DFT results

Hg2SiO4 (No. 70) / r²SCAN+rVV10 / volume 13.8 Å^3/atom
BiAcOS2 (No. 12) / rev-vdW-DF2 / volume 24.1 Å^3/atom
SnCoFeTi (No. 166) / DFT-r2SCAN / volume 14.1 Å^3/atom
calcium magnesium metasilicate (No. 148) / DFT-PBEsol / volume 11.2 Å^3/atom [observed: CaMgSi2O6 (C2/c): volume = 10.93 Å³/atom (10 K, diffraction)]
C54 titanium disilicide, under an applied pressure of 8 GPa / PET-OMAD-S (machine-learned potential) / volume 13.1 Å^3/atom [observed: TiSi2 (Fddd) at ambient pressure: volume = 14.14 Å³/atom (diffraction)]
CsCu2Br3 (Cmcm) / PET-OMAD-S (machine-learned potential) / volume 29.0 Å^3/atom [observed: volume = 29.52 Å³/atom (diffraction)]
CuOs9 (No. 164) / DFT-PBE / volume 14.1 Å^3/atom
Th2BaN3 (No. 164) / DFT-PBE / volume 19.2 Å^3/atom
WVN2 (No. 194), NSP calculation / DFT-r2SCAN / volume 9.4 Å^3/atom
ZnBa (No. 221) / PBE+D3(BJ) / volume 32.5 Å^3/atom
Ag (Fm-3m), +1.5% biaxial strain in the (001) plane / SevenNet-l3i5 (machine-learned potential) / volume 18.2 Å^3/atom [observed: unstrained Ag (Fm-3m): volume = 16.87 Å³/atom (diffraction)]
OsULiO6 (No. 149) / DFT-r2SCAN / volume 11.4 Å^3/atom
TaSi2C3 (I-4m2) / DFT-PBEsol / volume 11.6 Å^3/atom
needle-like strontium hafnium selenide (No. 62) / r²SCAN+rVV10 / volume 25.4 Å^3/atom
zinc(II) oxide, under biaxial strain of -2.25% in the (0001) plane / PET-MAD-S 1.6 (machine-learned potential) / volume 11.5 Å^3/atom [observed: unstrained ZnO (P63mc): volume = 11.90 Å³/atom (293 K, diffraction)]
MoRb2O2F4 (No. 40) / DFT-r2SCAN / volume 16.7 Å^3/atom
HfNiSb (Pnma) / DFT-r2SCAN / volume 17.4 Å^3/atom
HfGaF7 (No. 67) / DFT-r2SCAN / volume 11.8 Å^3/atom
Tl2Pt (No. 140) / DFT-r2SCAN / volume 22.6 Å^3/atom [observed: volume = 21.58 Å³/atom (diffraction)]
gamma-titanium aluminide / DFT (LDA) / volume 15.4 Å^3/atom
CsAu3Se2 (P-3m1) / DFT-r2SCAN / volume 31.5 Å^3/atom [observed: volume = 29.64 Å³/atom (diffraction)]
SnBrF (No. 129) / HSE06+D3 / volume 20.8 Å^3/atom
HfGe3O8 (Immm) / DFT-PBEsol / volume 10.2 Å^3/atom
fluorite-type Al2Cu (Fm-3m), -0.5% biaxial strain in the (111) plane / DFT (LDA) / volume 15.1 Å^3/atom [observed: unstrained Al2Cu (I4/mcm): volume = 14.96 Å³/atom (diffraction)]
ZnScGaO4 (R3m) / DFT-HSE06 / volume 11.3 Å^3/atom
WMo3 (P2/m) / SevenNet-l3i5 (machine-learned potential) / volume 16.0 Å^3/atom
cubic perovskite cesium calcium hydride / DFT-r2SCAN / volume 19.5 Å^3/atom
B1 niobium monocarbide / RPBE / volume 11.4 Å^3/atom [observed: volume = 11.16 Å³/atom (diffraction)]
rock-salt CaS (Fm-3m), +0.75% biaxial strain in the (001) plane / PET-OMAD-S+D3(BJ) (machine-learned potential) / volume 21.7 Å^3/atom [observed: unstrained CaS (Fm-3m): volume = 23.03 Å³/atom (diffraction)]
RuRhCa2O6 (No. 12) / DFT-r2SCAN / volume 11.1 Å^3/atom
Zr3B2 (No. 194) / DFT-r2SCAN / volume 15.6 Å^3/atom
KAlGe (P4/nmm) / DFT-r2SCAN / volume 25.4 Å^3/atom